Computed values

formula & space group & system & theory & remark & result & lab value \\
\hline
Pu$_{4}$PCl$_{5}$ & #12 & - & r2SCAN+rVV10 & - & energy separation to the next valence band of the same spin 0.00 eV & - \\
Ga7P6As & R3 & neutral P vacancy (site 2 of 2), 28-atom cell, from the pure elements & r²SCAN & - & formation energy E$_{f}$ 4.0 eV & - \\
nitinol & #139 & - & r²SCAN & - & largest spin magnetic moment in an atom-centered sphere 0.96 μ_B & - \\
film of cobalt disilicide (110) (Fm$\bar{3}$m) on Ba$_{2}$Nb$_{5}$O$_{9}$(001) (P4/mmm) & - & - & r2SCAN+rVV10 & - & interface separation energy 1.32 J/m²; minimum distance across the interface d$_{min}$ 3.34 Å; interfacial contact potential 3.02 eV & - \\
monoclinic HfO2 & P21/c & O vacancy & HSE06 & - & ε(+/2+) − E$_{v}$ 3.63 eV; E$_{c}$ − ε(+/2+) 2.05 eV; ε(0/+) − E$_{v}$ 4.02 eV; E$_{c}$ − ε(0/+) 1.67 eV; ε(-/0) − E$_{v}$ 5.32 eV; E$_{c}$ − ε(-/0) 0.37 eV & - \\
Cu3Se2 & R32 & - & PET-MAD-S 1.6 (machine-learned potential) & - & average volume per atom 17 Å3/atom & Cu3Se2 (P-421m): volume = 17.54 Å³/atom (diffraction) \\
Zn$_{2}$Ir$_{2}$La & #123 & - & r²SCAN & metallic, and in good metals electrons carry most of the heat & Pugh ratio (K/G) 4.08; longitudinal wave speed c$_{L}$ 3.88 km s⁻¹; transverse elastic wave velocity v$_{t}$ 1.67 km s⁻¹; average elastic wave velocity v$_{m}$ 1.88 km s⁻¹; Debye temp. 210 K; minimum lattice contribution to the thermal conductivity 0.56 W/(m K) & - \\
Ru$_{3}$Fe & #12 & - & MACE-MPA-0 (machine-learned potential) & not the ground state & average volume per atom 13 Å3/atom & - \\
ZnSr$_{2}$P$_{2}$ & #36 & - & r2SCAN+rVV10 and r2SCAN & - & elastic stiffness constant C$_{44}$ 27.3 GPa; elastic stiffness constant C$_{55}$ 43.1 GPa; elastic stiffness constant C$_{66}$ 42.0 GPa & - \\
PrPd3S4 & Pm-3n & - & r²SCAN & - & G 34.9 GPa; elastic modulus 94.7 GPa; ν 0.36; mass per unit volume 6.34 g/cm3; modulus of hydrostatic compression 111 GPa; universal anisotropy factor A$_{U}$ 0.00 & - \\
Ca2Y3Pt2 & C2/m & - & r²SCAN & - & density of states at the Fermi level 0.58 per eV per atom & - \\
CoYBa$_{2}$O$_{5}$ & #14 & - & r2SCAN+U shifted to the HSE06 gap & - & photon energy at which the direct absorption coefficient reaches 1 μm⁻¹ 3.51 eV; calculated onset–gap separation (E$_{onset}$ − E$_{gap}$) 0.20 eV; photon energy at which the direct absorption coefficient reaches 10 μm⁻¹ 3.90 eV; absorption coefficient at 589 nm from direct transitions 0.00 per μm; maximum theoretical PV efficiency for a 0.5-micrometer-thick absorber (direct absorption only) 1.2 % & - \\
Y$_{2}$LaCa & #99 & - & r²SCAN & - & elastic stiffness constant C$_{11}$ 63.0 GPa; elastic stiffness constant C$_{12}$ 0.3 GPa; elastic stiffness constant C$_{13}$ 23.0 GPa; elastic stiffness constant C$_{33}$ 39.2 GPa; elastic stiffness constant C$_{44}$ 25.9 GPa; elastic stiffness constant C$_{66}$ 14.3 GPa & - \\
NaNF & #14 & - & r2SCAN+SOC & - & SOC-corrected r2SCAN band gap 4.55 eV & - \\
Zn$_{4}$CuSr$_{2}$Si$_{3}$ & #115 & - & r²SCAN & - & density of states at the Fermi level 0.28 per eV per atom & - \\
VTiC$_{2}$ & #194 & - & r²SCAN & - & net magnetization 0.2 μ_B/atom & - \\
CrAcOSe$_{2}$ & #12 & - & r²SCAN & - & density of states at the Fermi level 0.081 per eV per atom & - \\
CaSbF$_{5}$ & #9 & - & r2SCAN shifted to the HSE06 gap & - & long-wavelength refractive index 1.55; electronic contribution to the dielectric constant 2.42; index of refraction at 589 nm 1.57; birefringence in the long-wavelength limit 0.058; 589 nm birefringence 0.063; ν$_{d}$ 43 & - \\
Na6Ge2S7 & C2/c & electrons & HSE06+SOC & - & (S²σ/τ)_max at T = 300 K 2.4 ×10¹⁰ W/(m K² s); (S²σ/τ)_max at T = 600 K 5.4 ×10¹⁰ W/(m K² s) & - \\
Ta$_{8}$Si$_{3}$C & #89 & - & HSE06 & - & lowest zone-centre optic mode frequency (negative when imaginary) -72.20 cm^-1 & - \\
Ni$_{4}$ZrB & #191 & - & r²SCAN & - & ω$_{p}$ 3.76 eV; r.m.s. Fermi speed 3.53 ×10⁵ m/s; ρ$_{0}$ × λ 13.1 ×10⁻¹⁶ Ω m²; lowest plasma frequency ω$_{p}$ 3.15 eV; largest principal plasma frequency 4.74 eV; product of resistivity and electron mean free path along the most favourable axis 9.44 ×10⁻¹⁶ Ω m² & - \\
PdCaSi$_{3}$ & #107 & - & r²SCAN & - & ΔH$_{f}$ -0.5 eV/atom & - \\
Sc$_{5}$Si$_{2}$Sb & #140 & - & r²SCAN & metallic, and in good metals electrons carry most of the heat & Pugh ratio (K/G) 1.69; longitudinal wave speed c$_{L}$ 6.17 km s⁻¹; transverse elastic wave velocity v$_{t}$ 3.55 km s⁻¹; average elastic wave velocity v$_{m}$ 3.94 km s⁻¹; Debye temp. 427 K; minimum lattice contribution to the thermal conductivity 0.98 W/(m K) & - \\
C$_{11}$H$_{14}$N$_{2}$O$_{7}$S & #4 & - & r2SCAN+rVV10 & - & energy offset between the first and second valence bands 0.00 eV & - \\